Computed values

crystal	symmetry	system	method	remark	result	measured
IrCu	P-6m2	-	GGA-PBE	without LO-TO splitting	top optical phonon 245 cm-1	-
Ca3C3Cl2	C2/m	-	r2SCAN+rVV10	-	energy of formation -1.21 eV/atom	-
PbBrI	R3m	two-dimensional structure, 2 layers thick	HSE06@PBE	-	calculated smallest direct gap 3.339 eV	-
HfTa3B8	P6/mmm	-	PET-OMAD-S (machine-learned potential)	-	elastic constant C44 230.4 GPa; highest zone-centre vibration of the computed cell 788.6 cm⁻¹; energy of mixing from HfB2 and TaB2 in the P6/mmm structure -12.20 meV/atom; Poisson's ratio (Hill average) 0.206; longitudinal speed of sound in a polycrystal 6.520 km/s; transverse speed of sound in a polycrystal 3.967 km/s	-
niobium(IV) telluride	Fd-3m	-	r2SCAN+rVV10	the magnetic order is undecided	net moment 0.03 μB/atom	-
zincite (zinc(II) oxide)	-	-0.75% biaxial strain parallel to (0001)	GGA-PBEsol	-	lattice constant a 3.207 Å; lattice constant c 5.255 Å; density 5.773 g/cm³; mean distance to the nearest neighbour 1.965 Å; shortest distance from O to its first shell of neighbours 1.965 Å; longest distance from O to its first shell of neighbours 1.971 Å	unstrained ZnO (P63mc): density 5.66 g/cm³ (300 K); unstrained ZnO (wurtzite, P63mc): a = 3.249, c = 5.207 Å (298 K, natural zincite)
Sc3RuC4	Immm	-	r2SCANh	-	volume 11.4 Å³/atom	volume 11.51 Å³/atom (293 K, diffraction)
MgBe2As2	P-3m1	-	CHGNet 0.3.0 (machine-learned potential)	-	shear modulus (Hill average) 12.63 GPa; Young's modulus (Hill average) 36.11 GPa; elastic constant C11 116.5 GPa; elastic constant C12 66.78 GPa; elastic constant C13 71.49 GPa; elastic constant C33 119.3 GPa	-